Values from experiment

composition	unit-cell volume (experimental) [Å³]
H4C2NO (Pbca, Z = 8, 113 K, diffraction)	541.6
Nd4Sb3 (I-43d, 28 atoms per cell, diffraction)	832.2
WC (hexagonal, P-6m2, 2 atoms per cell)	21.04
NaMg3Al6B3Si6O27(OH)4 (dravite (tourmaline), R3m, hexagonal axes, Z = 3, 298 K, X-ray diffraction)	1578
NiAl (B2, Pm-3m, 2 atoms per cell)	23.94
Zr2Cr4Si5 (Ibam, Z = 4)	615.7
Rb3YF6 (I4/mmm, Z = 2, diffraction)	403.3
AlP (F-43m, 8 atoms per cell, 300 K)	163.7
CdC6O4N10H8 (C2/c, Z = 4, 193 K, diffraction)	1227
PdTe2 (CdI2 type, P-3m1, Z = 1, 847 K)	74.78
KNaS (Pnma, Z = 4, cell quoted from ICSD 62658)	294.1
Al2Pt (Fm-3m, Z = 4, diffraction)	206.4
K3Nb8O21 (P63/mcm, Z = 2, diffraction)	875.4
CaTa4O11 (P6322, Z = 2, diffraction)	410
Zn(OH)2 (CdI2 type (C6), P-3m1, 5 atoms per cell)	41.07
ErOs2 (MgZn2 type (C14), P63/mmc, Z = 4)	212.3